Simulation summary

| crystal | space group | case | experimental value | method | cell volume per atom [Å³/atom] |
|---|---|---|---|---|---|
| monoclinic Rb2PbHg2Se4 | C2/m | - | - | r2SCAN+rVV10 | 31 |
| Rb3CuO2 | P21/c | - | volume 23.79 Å³/atom (diffraction) | r2SCAN+U | 24 |
| monoclinic Nb2CoNiSi4 | Pm | - | - | hybrid DFT (HSE06) | 13 |
| tetragonal Y2Al2Ge2C | I4/mmm | - | - | DFT (r2SCAN) | 18 |
| cubic LaYAg2 | Fm-3m | - | - | DFT (PBEsol) | 25 |
| CdI2-type HfTe2 | - | uniaxial strain ∥ [11-20]: +0.8% | - | DFT-LDA | 28 |
| orthorhombic AuInS2 | Pnma | - | - | r2SCAN+rVV10 | 24 |
| tetragonal UNi2P2 | I4/mmm | - | - | PET-OMat-S (machine-learned potential) | 14 |
| Sc2Ru3Sn | Cmmm | - | - | hybrid DFT (HSE06) | 16 |
| cubic Sr2AgSn | Fm-3m | - | - | DFT (r2SCAN) | 31 |
| monoclinic CsLaPdO3 | C2/m | - | - | DFT (r2SCAN) | 18 |
| tetragonal Ti3Au4 | I4/mmm | - | - | DFT (r2SCAN) | 17 |
| Fr2SiF6 | Fm-3m | - | - | DFT (r2SCAN) | 21 |
| cubic Ca2NiPd | Fm-3m | - | - | hybrid DFT (HSE06) | 21 |
| tetragonal ordered BaHf0.25Ti0.75O3 | I4mm | - | - | DFT (r2SCAN) | 13 |
| Cr2O2BrF | Pmm2 | - | - | r2SCAN+U+rVV10 | 14 |